Calculated properties

Calculations on CdZn2Te3 (cadmium zinc telluride) (Cc, monoclinic) with r2SCAN+rVV10 yield a lattice vibrational entropy at 50 K of 47.4 J/(mol K), a lattice vibrational entropy at 100 K of 111.6 J/(mol K), a lattice vibrational entropy at 200 K of 201.0 J/(mol K), a lattice vibrational entropy at 298 K of 258.0 J/(mol K), a lattice vibrational entropy at 600 K of 360.6 J/(mol K) and a lattice vibrational entropy at 1000 K of 436.8 J/(mol K).

Calculations on Rb2ThSi3O9 (P63/m) with r2SCAN meta-GGA yield a lattice vibrational entropy at 50 K of 51 J/(mol K), a lattice vibrational entropy at 100 K of 126 J/(mol K), a lattice vibrational entropy at 200 K of 249 J/(mol K), a lattice vibrational entropy at 298 K of 344 J/(mol K), a lattice vibrational entropy at 600 K of 555 J/(mol K) and a lattice vibrational entropy at 1000 K of 730 J/(mol K).

Calculations on BaAuO2 (barium gold oxide) (C2/m, monoclinic) with r2SCAN meta-GGA yield a lattice vibrational entropy at 50 K of 20.8 J/(mol K), a lattice vibrational entropy at 100 K of 49.6 J/(mol K), a lattice vibrational entropy at 200 K of 93.6 J/(mol K), a lattice vibrational entropy at 298 K of 125.6 J/(mol K), a lattice vibrational entropy at 600 K of 189.6 J/(mol K) and a lattice vibrational entropy at 1000 K of 239.2 J/(mol K).

With r2SCAN meta-GGA, we obtain for spinel CdCr2S4 (Fd-3m) a lattice vibrational entropy at 50 K of 13.3 J/(mol K), a lattice vibrational entropy at 100 K of 48.3 J/(mol K), a lattice vibrational entropy at 200 K of 123.2 J/(mol K), a lattice vibrational entropy at 298 K of 181.3 J/(mol K), a lattice vibrational entropy at 600 K of 295.4 J/(mol K) and a lattice vibrational entropy at 1000 K of 382.9 J/(mol K).

With r2SCAN+rVV10, we obtain for KPrTe2 (R-3m) a lattice vibrational entropy at 50 K of 32.0 J/(mol K), a lattice vibrational entropy at 100 K of 80.8 J/(mol K), a lattice vibrational entropy at 200 K of 143.6 J/(mol K), a lattice vibrational entropy at 298 K of 182.4 J/(mol K), a lattice vibrational entropy at 600 K of 251.2 J/(mol K) and a lattice vibrational entropy at 1000 K of 302.0 J/(mol K).

Calculations on Mg5MnSb4 (magnesium manganese antimonide) (P3m1, trigonal) with r2SCAN+rVV10 yield a lattice vibrational entropy at 50 K of 54 J/(mol K), a lattice vibrational entropy at 100 K of 144 J/(mol K), a lattice vibrational entropy at 200 K of 283 J/(mol K), a lattice vibrational entropy at 298 K of 375 J/(mol K), a lattice vibrational entropy at 600 K of 544 J/(mol K) and a lattice vibrational entropy at 1000 K of 671 J/(mol K).

Calculations on MnVF5 (manganese vanadium fluoride) (C2/c, monoclinic) with r2SCAN+U yield a lattice vibrational entropy at 50 K of 14.7 J/(mol K), a lattice vibrational entropy at 100 K of 51.1 J/(mol K), a lattice vibrational entropy at 200 K of 121.1 J/(mol K), a lattice vibrational entropy at 298 K of 175.7 J/(mol K), a lattice vibrational entropy at 600 K of 286.3 J/(mol K) and a lattice vibrational entropy at 1000 K of 372.4 J/(mol K).

Calculations on TlSn2Br5 (thallium tin bromide) (I4/mcm, tetragonal) with r2SCAN+rVV10 yield a lattice vibrational entropy at 50 K of 109.6 J/(mol K), a lattice vibrational entropy at 100 K of 218.4 J/(mol K), a lattice vibrational entropy at 200 K of 347.2 J/(mol K), a lattice vibrational entropy at 298 K of 424.8 J/(mol K), a lattice vibrational entropy at 600 K of 563.2 J/(mol K) and a lattice vibrational entropy at 1000 K of 664.8 J/(mol K).

With r2SCAN+rVV10, we obtain for Y2Te5O13 (P-1, triclinic) a lattice vibrational entropy at 50 K of 44 J/(mol K), a lattice vibrational entropy at 100 K of 136 J/(mol K), a lattice vibrational entropy at 200 K of 314 J/(mol K), a lattice vibrational entropy at 298 K of 458 J/(mol K), a lattice vibrational entropy at 600 K of 760 J/(mol K) and a lattice vibrational entropy at 1000 K of 1004 J/(mol K).

With r2SCAN meta-GGA, we obtain for BaSnV2O8 (barium tin vanadium oxide) (P-3, trigonal) a lattice vibrational entropy at 50 K of 32 J/(mol K), a lattice vibrational entropy at 100 K of 86 J/(mol K), a lattice vibrational entropy at 200 K of 188 J/(mol K), a lattice vibrational entropy at 298 K of 269 J/(mol K), a lattice vibrational entropy at 600 K of 444 J/(mol K) and a lattice vibrational entropy at 1000 K of 587 J/(mol K).

Calculations on CaBiO3 (R3) with r2SCAN meta-GGA yield a lattice vibrational entropy at 50 K of 10.0 J/(mol K), a lattice vibrational entropy at 100 K of 32.5 J/(mol K), a lattice vibrational entropy at 200 K of 80.0 J/(mol K), a lattice vibrational entropy at 298 K of 118.5 J/(mol K), a lattice vibrational entropy at 600 K of 197.0 J/(mol K) and a lattice vibrational entropy at 1000 K of 259.0 J/(mol K).

With r2SCAN+rVV10, we obtain for InTe (indium monotelluride) (R3m, rhombohedral) a lattice vibrational entropy at 50 K of 19.4 J/(mol K), a lattice vibrational entropy at 100 K of 42.4 J/(mol K), a lattice vibrational entropy at 200 K of 73.0 J/(mol K), a lattice vibrational entropy at 298 K of 92.0 J/(mol K), a lattice vibrational entropy at 600 K of 126.4 J/(mol K) and a lattice vibrational entropy at 1000 K of 151.8 J/(mol K). In experiments on InTe (I4/mcm), the standard entropy is 102 J/(mol K) (298.15 K, adiabatic calorimetry).